First-principles data

Task: estimate the r²SCAN result for CaTi2O4 (Cmcm).
Answer: magnetic moment 0.00 μB/atom

Task: estimate the r²SCAN+rVV10 result for MnCr2O8 (P-3) (remark: the magnetic order is undecided).
Answer: magnetic moment 0.27 μB/atom

Q: What does optB86b-vdW give for orthorhombic TiMg2PN4 (Fmm2)?
A: The magnetic moment is 0.00 μB/atom.

Task: estimate the r²SCAN result for orthorhombic Fe2SrO4 (Cmc21).
Answer: magnetic moment 0.00 μB/atom

Q: What does r²SCAN give for cubic Rh3CeB (Pm-3m)?
A: The magnetic moment is 0.03 μB/atom.

Q: What does r²SCAN give for tetragonal ZnRu2Cr (P4/mmm)?
A: The magnetic moment is 0.22 μB/atom.

Task: estimate the r²SCAN+D4 result for trigonal V3Se3I (P3m1) (remark: the magnetic order is undecided).
Answer: magnetic moment 0.00 μB/atom

Task: estimate the r²SCAN result for Sc5SiTe4 (I4/m).
Answer: magnetic moment 0.07 μB/atom

Task: estimate the r²SCAN+rVV10 result for PbHfS3 (R3c).
Answer: magnetic moment 0.00 μB/atom

Q: What does r²SCAN give for cubic AuMn5S8 (F-43m)?
A: The magnetic moment is 0.71 μB/atom.

Task: estimate the GGA-PBE result for 1T-CrTe2 (P-3m1).
Answer: magnetic moment 0.82 μB/atom
Experiment gives CrTe2 (P-3m1) a saturation moment per atom of 0.7 μB (magnetisation).

Task: estimate the r²SCAN result for tetragonal Sr12Ba (I4/m).
Answer: magnetic moment 0.19 μB/atom

Task: estimate the rVV10 result for monoclinic Fe2CaI6 (C2/m).
Answer: magnetic moment 0.89 μB/atom

Q: What does r²SCAN give for monoclinic Ga2SrBa4Li2P4H2S2 (Pm)?
A: The magnetic moment is 0.00 μB/atom.

Task: estimate the r²SCAN-L result for 1T-vanadium disulfide (P-3m1) (-1.2% [11-20] uniaxial strain).
Answer: magnetic moment 0.28 μB/atom

Q: What does r²SCAN+rVV10 give for hexagonal Bi2RhSr6 (P-62m)?
A: The magnetic moment is 0.00 μB/atom.

Q: What does HSEsol give for monoclinic GaAlFe4La4 (C2)?
A: The magnetic moment is 0.97 μB/atom.

Task: estimate the r²SCAN result for rhombohedral MoTa2TiO6 (R3).
Answer: magnetic moment 0.20 μB/atom

Task: estimate the r²SCAN result for NaFeAlH6 (P312).
Answer: magnetic moment 0.00 μB/atom

Q: What does GGA-PBEsol give for rhombohedral RhNaF6 (R-3) ((0001) biaxial strain, ε = -2.4%)?
A: The magnetic moment is 0.25 μB/atom.

Q: What does r²SCAN give for monoclinic MnSr2OS3 (P2)?
A: The magnetic moment is 0.00 μB/atom.

Task: estimate the GGA-PBEsol result for orthorhombic Fe3Mn2 (Fmmm) (at 12 GPa).
Answer: magnetic moment 1.50 μB/atom

Task: estimate the r²SCAN+U result for monoclinic PtMnNi2O8 (P2/m).
Answer: magnetic moment 0.25 μB/atom

Q: What does SOGGA give for tetragonal Mn4TiSc (P4/mmm)?
A: The magnetic moment is 0.25 μB/atom.